According to DFT-r2SCAN, Li2CN2 [I4/mmm] has a K_0 of 53 GPa.

According to DFT-r2SCAN, SrCu2Au4 intermetallic [I4/mmm] has an interband ε_2 at 0.5 eV of 22, an interband ε_2 at 0.75 eV of 26, an interband ε_2 at 1 eV of 39, an interband ε_2 at 1.25 eV of 31, an interband ε_2 at 1.5 eV of 33 and an interband ε_2 at 2 eV of 12.

At the DFT-PBEsol level, Cs3RbNa2P2 [P3m1] shows a polycrystalline longitudinal elastic wave velocity v_l of 2.378 km/s, a transverse acoustic velocity v_T in polycrystalline form of 1.401 km/s and a Debye temperature from elastic wave velocities of 139.6 K.

In experiments on TaS2 (R3m), a = 3.34 Å (6R). In experiments on TaS2 (hexagonal), the density is 6.86 g/cm³ (298 K). According to r2SCAN+D3(BJ), 6R-tantalum disulfide has an a of 3.340 Å, a length of lattice vector c of 35.83 Å, a volumetric mass density of 7.052 g cm⁻³, a mean NN distance of 2.464 Å and a Ta–neighbour distance averaged over the 6 closest atoms of 2.464 Å.

At the r2SCAN+rVV10 level, ordered ZnSnAs1.5P0.5 [C2] shows an average Bader volume of Zn of 15.7 Å3, an average Bader volume of Sn of 23.8 Å3, an average Bader volume of As of 29.3 Å3 and an average Bader volume of P of 27.2 Å3.

According to DFT-r2SCAN, a (101) slab of cerium iridium silicide (CeIr2Si) [I4_1/amd] (terminated by Ce over Ir, Si, Ir and Ce) has a scalar surface stress ½ Tr f (positive if tensile) of 1.5 N/m.

At the DFT-r2SCAN level, CsV3O6(TeO3)2 [P63] shows a band gap pressure coefficient of -6.2 meV/GPa, a computed hydrostatic deformation potential of the gap (dE_g/dlnV) of 0.27 eV, a computed hydrostatic deformation potential of the lowest direct gap (dE/d ln V) of 0.15 eV and a modulus of hydrostatic compression of 44.4 GPa.

When Ca2CrWO6 (P21/c) is measured, the ordered moment is -0.22 μB (powder, for W, XMCD sum rules). At the DFT-HSE06 level, calcium chromium tungsten oxide (Ca2CrWO6) [P-1] shows a largest sphere-integrated Cr moment magnitude of 2.35 μB and a largest sphere-integrated W moment magnitude of 0.39 μB.